First-principles data

intermetallic BaAu (space group P63/mmc) by GGA-PBEsol => lowest optical phonon at the zone centre (negative if imaginary) 49.98 cm⁻¹
intermetallic TiNb (space group P-3m1), periodic 4/4 multilayer by HSE => computed band gap 0.0 eV
amorphous Fe-B-Co-Si (16 at.% B, 12 at.% Co and 10 at.% Si, balance Fe) by r²SCAN (remark: a learned potential made the glass) => harmonic heat capacity (100 K) 0.235 J/(g K), harmonic heat capacity (150 K) 0.337 J/(g K), harmonic heat capacity (200 K) 0.398 J/(g K), harmonic heat capacity (250 K) 0.437 J/(g K), harmonic heat capacity (300 K) 0.463 J/(g K), harmonic heat capacity (400 K) 0.492 J/(g K)
6H-perovskite Ba3LaIr2O9 by HSE => sizes of the largest moments within atomic spheres (Ir) 0.20 μB, sizes of the largest moments within atomic spheres (O) 0.14 μB
KNa2Au3P2 (space group R-3m), +3% shear strain between [1-100] and [0001] by HSE => lowest optical phonon at the zone centre (negative if imaginary) 31.87 cm⁻¹
1L-ZrNCl in contact with silver(100) by r²SCAN+rVV10 => unrelaxed work of separation 0.431 J/m², spacing 2.878 Å, work function of the contact 4.310 eV, change of vacuum level on adding the sheet 0.387 eV
nickel rhodium oxide (NiRhO4) (space group I41md) by r²SCAN+U => log moment slope with log volume 2.42, hydrostatic bulk modulus 202 GPa
Eu2SiO3Cl2 (space group I4/m) by r²SCAN => other spins edge below the valence band top 4.68 eV, other spins edge above the conduction band bottom 0.40 eV
Sr2MgAu4Ga3 (space group P-4m2) by r²SCAN => elastic constant (C11) 96.5 GPa, elastic constant (C12) 48.6 GPa, elastic constant (C13) 66.8 GPa, elastic constant (C33) 91.2 GPa, elastic constant (C44) 26.3 GPa, elastic constant (C66) 16.5 GPa
KVO3 (space group Pbcm), temperature: 300 by Boltzmann equation in PET-MAD, on a structure that the potential relaxed and DFT didn't => mean width of the phonons, as a share of their frequency, at 300 K by the Boltzmann equation in a learned potential 8.66 %
calcium zinc phosphate (space group P-1), at 300 kelvin by r²SCAN => lattice thermal conductivity (a) 2.6 W/(m K), lattice thermal conductivity (b) 2.1 W/(m K), lattice thermal conductivity (c) 2.2 W/(m K)
bismuth copper selenium oxide (space group P4/nmm) by BEEF-vdW => bulk modulus 70 GPa [measured: bulk modulus = 83 GPa (powder, synchrotron XRD in diamond anvil cell)]
(10-11) beta-thorium disilicide surface, 10.7-Å-thick slab by HISS (remark: doubtful: it includes the strain energy of another functional's geometry) => surface energy 0.9 J/m2
alpha-Si3N4 (space group P31c), Be on Si's site by r²SCAN, against HSE06's band edges => defect's acceptor level, above the valence-band top 0.98 eV, defect's deepest level, from the nearer band edge 1.85 eV, peak of the defect's emission 3.63 eV, defect's classical barrier to capture 5.06 eV
zirconium(IV) molybdate (space group P-3m1) by r²SCAN+rVV10 => gap slope with pressure -9.7 meV/GPa, computed gap slope with log volume 0.05 eV, computed least direct gap slope with log volume 0.22 eV, hydrostatic bulk modulus 5.3 GPa [measured: ZrMo2O8 (ε): bulk modulus = 74 GPa]
Tl2Ca(SeO3)2 (space group C2/m) by r²SCAN+rVV10 => hole mass (at 2° from the normal to the ab plane) 0.78 m_e, hole mass (along b) 2.0 m_e, hole mass (at 2° from a) 5.0 m_e
scandium ruthenium germanide (ScRuGe2) (space group Pbam), (010) slab, outermost layer 2 Ge, subsurface ScGe2 by r²SCAN => work function 4.3 eV
magnesium gold oxide (MgAu2O4) (space group I41/a), free carriers (electrons) by r²SCAN with spin–orbit coupling => Seebeck coefficient at 900 K (doping 1e+18 per cm³) -800 μV/K, Seebeck coefficient at 900 K (doping 1e+19 per cm³) -604 μV/K, Seebeck coefficient at 900 K (doping 1e+20 per cm³) -406 μV/K, Seebeck coefficient at 900 K (doping 1e+21 per cm³) -207 μV/K
cesium strontium fluoride (Cs2SrF4) (space group I4/mmm), +1% isotropic strain within the (001) plane by GGA-PBEsol => mean electronic relative permittivity 2.270, long-wavelength refractive index (mean over directions) 1.507, birefringence (extraordinary less ordinary index) 0.021
Rb2SrPa2O7 (space group I4/mmm) by r²SCAN => field gradient Vzz (Rb) -0.71 ×10²¹ V/m², field gradient's asymmetry (Rb) 0.00, quadrupole coupling size (Rb) 2.28 MHz, highest NQR line (Rb) 1.14 MHz, field gradient Vzz (Sr) -0.186 ×10²¹ V/m², field gradient's asymmetry (Sr) 0.00
amorphous lead tellurium oxide (Pb0.1Te0.9O1.9) by r²SCAN+rVV10 (remark: a learned potential made the glass) => harmonic heat capacity (100 K) 0.178 J/(g K), harmonic heat capacity (150 K) 0.241 J/(g K), harmonic heat capacity (200 K) 0.288 J/(g K), harmonic heat capacity (250 K) 0.321 J/(g K), harmonic heat capacity (300 K) 0.346 J/(g K), harmonic heat capacity (400 K) 0.378 J/(g K)
barium iron cobalt phosphide (BaFeCoP2) (space group I-4m2), neutral cobalt vacancy (V_Co), 25-atom supercell by LDA => density of states within about 0.4 eV of the Fermi level 0.585 states/eV per atom
CuC3NH4I, neutral N vacancy in a sheet, 40-atom cell by GGA-PBEsol => work function 4.6 eV
cristobalite-type phosphoryl nitride (space group I212121) by r²SCAN => elastic constant (C44) 62.2 GPa, elastic constant (C55) 71.0 GPa, elastic constant (C66) 52.8 GPa
intermetallic Ir2CuAl (space group P4/mmm) by vdW-DF-C09 => elastic Debye temperature 388.1 K
intermetallic SrMnAl11 (space group C2/m) by r²SCAN => largest spin moment within a sphere 2.84 μB
FePSe (space group P21/c), free carriers (electrons) by r²SCAN with spin–orbit coupling (remark: The undoped crystal's own electrons and holes change the coefficient by 10 μV/K or more up to 10¹⁸ per cm³ at 300 K, up to 10²⁰ at 600 K and up to 10²⁰ at 900 K, and the second set's often at heavier doping and lower temperature too. Those values, of which some even have their sign reversed, hang on the gap, and on giving electrons and holes the same relaxation time. r2SCAN usually makes a gap too narrow. HSE06 gives these bands a gap of 0.94 eV) => Seebeck coefficient at 900 K (doping 1e+18 per cm³) -18 μV/K, Seebeck coefficient at 900 K (doping 1e+19 per cm³) -35 μV/K, Seebeck coefficient at 900 K (doping 1e+20 per cm³) -172 μV/K, Seebeck coefficient at 900 K (doping 1e+21 per cm³) -182 μV/K
Ra3PuSe7 (space group Imm2) by r²SCAN+rVV10 => distance to the next valence band of its spin 0.05 eV
gold indium gallium oxide (Au4InGa3O8) (space group P63/mmc), temperature: 300, grain: 50 by r²SCAN => lattice thermal conductivity along c at 300 K by the Boltzmann equation in r2SCAN 15.27 W/(m K), share of the lattice thermal conductivity in r2SCAN at 300 K that is left in grains of 50 nm 43 %
intermetallic Y3Mg3PtAu2 (space group P-62m) by r²SCAN => permittivity at 633 nm (ε1) -5.8, permittivity at 633 nm (ε2) 18
Cu2SiTe4 (space group P-42m), aluminum incorporated on the copper sublattice (Al_Cu), on 1 of 8 sublattice sites by r²SCAN => density of states within about 0.4 eV of the Fermi level 0.585 states/eV per atom
ScMgZrCu (space group P4mm) by r²SCAN => mean Bader charge (Sc) 1.28 e, mean Bader charge (Mg) 1.26 e, mean Bader charge (Zr) -0.82 e, mean Bader charge (Cu) -1.72 e